{"formula": "β-magnesium silicide", "case": "temperature: 300", "xc": "Boltzmann equation in PET-MAD, on a structure that the potential relaxed and DFT didn't", "average phonon thermal conductivity at 300 K from Boltzmann transport with an ML potential [W/m·K]": 11.71, "maximum directional lattice thermal conductivity κ_lat at T = 300 K (BTE with MLIP force constants) [W/m·K]": 11.71, "κL along the lowest-κ direction at 300 K (MLIP, BTE) [W/m·K]": 11.71, "MLIP-based Boltzmann-transport lattice thermal conductivity anisotropy (highest/lowest direction) at 300 K": 1.00, "average lattice thermal conductivity without isotope scattering at 300 K from the Boltzmann transport equation with a machine-learned interatomic potential [W/m·K]": 12.63, "average fractional linewidth Γ/ω at T = 300 K from the phonon BTE with an ML potential [%]": 1.80, "experimental value": "thermal conductivity 8.2 W/(m K) (300 K)"}
{"formula": "orthorhombic CuCdAl₃P₂Se₃", "sg": "#44", "case": "temperature: 300", "xc": "Boltzmann equation in PET-MAD, on a structure that the potential relaxed and DFT didn't", "average phonon thermal conductivity at 300 K from Boltzmann transport with an ML potential [W/m·K]": 3.36, "maximum directional lattice thermal conductivity κ_lat at T = 300 K (BTE with MLIP force constants) [W/m·K]": 4.39, "κL along the lowest-κ direction at 300 K (MLIP, BTE) [W/m·K]": 1.35, "MLIP-based Boltzmann-transport lattice thermal conductivity anisotropy (highest/lowest direction) at 300 K": 3.24, "average lattice thermal conductivity without isotope scattering at 300 K from the Boltzmann transport equation with a machine-learned interatomic potential [W/m·K]": 3.41, "average fractional linewidth Γ/ω at T = 300 K from the phonon BTE with an ML potential [%]": 2.36}
{"formula": "CuPd4O5", "sg": "P42/m", "case": "temperature: 300", "xc": "Boltzmann equation in PET-MAD, on a structure that the potential relaxed and DFT didn't", "average phonon thermal conductivity at 300 K from Boltzmann transport with an ML potential [W/m·K]": 33.15, "maximum directional lattice thermal conductivity κ_lat at T = 300 K (BTE with MLIP force constants) [W/m·K]": 34.22, "κL along the lowest-κ direction at 300 K (MLIP, BTE) [W/m·K]": 32.61, "MLIP-based Boltzmann-transport lattice thermal conductivity anisotropy (highest/lowest direction) at 300 K": 1.05, "average lattice thermal conductivity without isotope scattering at 300 K from the Boltzmann transport equation with a machine-learned interatomic potential [W/m·K]": 35.13, "average fractional linewidth Γ/ω at T = 300 K from the phonon BTE with an ML potential [%]": 0.63}
{"formula": "orthorhombic HfSnO₄", "sg": "#65", "case": "temperature: 300", "xc": "Boltzmann equation in PET-MAD, on a structure that the potential relaxed and DFT didn't", "average phonon thermal conductivity at 300 K from Boltzmann transport with an ML potential [W/m·K]": 31.89, "maximum directional lattice thermal conductivity κ_lat at T = 300 K (BTE with MLIP force constants) [W/m·K]": 44.56, "κL along the lowest-κ direction at 300 K (MLIP, BTE) [W/m·K]": 24.59, "MLIP-based Boltzmann-transport lattice thermal conductivity anisotropy (highest/lowest direction) at 300 K": 1.81, "average lattice thermal conductivity without isotope scattering at 300 K from the Boltzmann transport equation with a machine-learned interatomic potential [W/m·K]": 32.53, "average fractional linewidth Γ/ω at T = 300 K from the phonon BTE with an ML potential [%]": 1.03}
{"formula": "trigonal SnGeSi₄", "sg": "#164", "case": "temperature: 300", "xc": "Boltzmann equation in PET-MAD, on a structure that the potential relaxed and DFT didn't", "average phonon thermal conductivity at 300 K from Boltzmann transport with an ML potential [W/m·K]": 36.41, "maximum directional lattice thermal conductivity κ_lat at T = 300 K (BTE with MLIP force constants) [W/m·K]": 45.00, "κL along the lowest-κ direction at 300 K (MLIP, BTE) [W/m·K]": 19.23, "MLIP-based Boltzmann-transport lattice thermal conductivity anisotropy (highest/lowest direction) at 300 K": 2.34, "average lattice thermal conductivity without isotope scattering at 300 K from the Boltzmann transport equation with a machine-learned interatomic potential [W/m·K]": 40.40, "average fractional linewidth Γ/ω at T = 300 K from the phonon BTE with an ML potential [%]": 0.32}
{"formula": "monoclinic Cd₃P₂O₈", "sg": "#14", "case": "temperature: 300", "xc": "Boltzmann equation in PET-MAD, on a structure that the potential relaxed and DFT didn't", "average phonon thermal conductivity at 300 K from Boltzmann transport with an ML potential [W/m·K]": 0.83, "maximum directional lattice thermal conductivity κ_lat at T = 300 K (BTE with MLIP force constants) [W/m·K]": 1.00, "κL along the lowest-κ direction at 300 K (MLIP, BTE) [W/m·K]": 0.71, "MLIP-based Boltzmann-transport lattice thermal conductivity anisotropy (highest/lowest direction) at 300 K": 1.41, "average lattice thermal conductivity without isotope scattering at 300 K from the Boltzmann transport equation with a machine-learned interatomic potential [W/m·K]": 0.83, "average fractional linewidth Γ/ω at T = 300 K from the phonon BTE with an ML potential [%]": 6.31}
{"formula": "cubic zinc aluminate", "sg": "#227", "case": "temperature: 300", "xc": "Boltzmann equation in PET-MAD, on a structure that the potential relaxed and DFT didn't", "average phonon thermal conductivity at 300 K from Boltzmann transport with an ML potential [W/m·K]": 25.80, "maximum directional lattice thermal conductivity κ_lat at T = 300 K (BTE with MLIP force constants) [W/m·K]": 25.80, "κL along the lowest-κ direction at 300 K (MLIP, BTE) [W/m·K]": 25.80, "MLIP-based Boltzmann-transport lattice thermal conductivity anisotropy (highest/lowest direction) at 300 K": 1.00, "average lattice thermal conductivity without isotope scattering at 300 K from the Boltzmann transport equation with a machine-learned interatomic potential [W/m·K]": 26.58, "average fractional linewidth Γ/ω at T = 300 K from the phonon BTE with an ML potential [%]": 0.85, "experimental value": "thermal conductivity 27.3 W/(m K) (ceramic, 97.0% dense, xenon flash)"}
{"formula": "monoclinic magnesium metavanadate", "sg": "#12", "case": "temperature: 300", "xc": "Boltzmann equation in PET-MAD, on a structure that the potential relaxed and DFT didn't", "average phonon thermal conductivity at 300 K from Boltzmann transport with an ML potential [W/m·K]": 4.59, "maximum directional lattice thermal conductivity κ_lat at T = 300 K (BTE with MLIP force constants) [W/m·K]": 6.21, "κL along the lowest-κ direction at 300 K (MLIP, BTE) [W/m·K]": 3.16, "MLIP-based Boltzmann-transport lattice thermal conductivity anisotropy (highest/lowest direction) at 300 K": 1.97, "average lattice thermal conductivity without isotope scattering at 300 K from the Boltzmann transport equation with a machine-learned interatomic potential [W/m·K]": 4.60, "average fractional linewidth Γ/ω at T = 300 K from the phonon BTE with an ML potential [%]": 3.85}
{"formula": "spinel disodium tungstate", "case": "temperature: 300", "xc": "Boltzmann equation in PET-MAD, on a structure that the potential relaxed and DFT didn't", "average phonon thermal conductivity at 300 K from Boltzmann transport with an ML potential [W/m·K]": 2.59, "maximum directional lattice thermal conductivity κ_lat at T = 300 K (BTE with MLIP force constants) [W/m·K]": 2.59, "κL along the lowest-κ direction at 300 K (MLIP, BTE) [W/m·K]": 2.59, "MLIP-based Boltzmann-transport lattice thermal conductivity anisotropy (highest/lowest direction) at 300 K": 1.00, "average lattice thermal conductivity without isotope scattering at 300 K from the Boltzmann transport equation with a machine-learned interatomic potential [W/m·K]": 2.67, "average fractional linewidth Γ/ω at T = 300 K from the phonon BTE with an ML potential [%]": 3.27}
{"formula": "cubic Y₃Sb₅O₁₂", "sg": "#217", "case": "temperature: 300", "xc": "Boltzmann equation in PET-MAD, on a structure that the potential relaxed and DFT didn't", "average phonon thermal conductivity at 300 K from Boltzmann transport with an ML potential [W/m·K]": 1.98, "maximum directional lattice thermal conductivity κ_lat at T = 300 K (BTE with MLIP force constants) [W/m·K]": 1.98, "κL along the lowest-κ direction at 300 K (MLIP, BTE) [W/m·K]": 1.98, "MLIP-based Boltzmann-transport lattice thermal conductivity anisotropy (highest/lowest direction) at 300 K": 1.00, "average lattice thermal conductivity without isotope scattering at 300 K from the Boltzmann transport equation with a machine-learned interatomic potential [W/m·K]": 1.98, "average fractional linewidth Γ/ω at T = 300 K from the phonon BTE with an ML potential [%]": 4.35}
{"formula": "Mg2ZnO3", "sg": "Imm2", "case": "temperature: 300", "xc": "Boltzmann equation in PET-MAD, on a structure that the potential relaxed and DFT didn't", "average phonon thermal conductivity at 300 K from Boltzmann transport with an ML potential [W/m·K]": 33.41, "maximum directional lattice thermal conductivity κ_lat at T = 300 K (BTE with MLIP force constants) [W/m·K]": 42.36, "κL along the lowest-κ direction at 300 K (MLIP, BTE) [W/m·K]": 28.38, "MLIP-based Boltzmann-transport lattice thermal conductivity anisotropy (highest/lowest direction) at 300 K": 1.49, "average lattice thermal conductivity without isotope scattering at 300 K from the Boltzmann transport equation with a machine-learned interatomic potential [W/m·K]": 35.92, "average fractional linewidth Γ/ω at T = 300 K from the phonon BTE with an ML potential [%]": 0.67}
{"formula": "rhombohedral Ba₄HfW₂O₁₂", "sg": "#166", "case": "temperature: 300", "xc": "Boltzmann equation in PET-MAD, on a structure that the potential relaxed and DFT didn't", "average phonon thermal conductivity at 300 K from Boltzmann transport with an ML potential [W/m·K]": 3.45, "maximum directional lattice thermal conductivity κ_lat at T = 300 K (BTE with MLIP force constants) [W/m·K]": 3.94, "κL along the lowest-κ direction at 300 K (MLIP, BTE) [W/m·K]": 2.46, "MLIP-based Boltzmann-transport lattice thermal conductivity anisotropy (highest/lowest direction) at 300 K": 1.60, "average lattice thermal conductivity without isotope scattering at 300 K from the Boltzmann transport equation with a machine-learned interatomic potential [W/m·K]": 3.46, "average fractional linewidth Γ/ω at T = 300 K from the phonon BTE with an ML potential [%]": 2.00}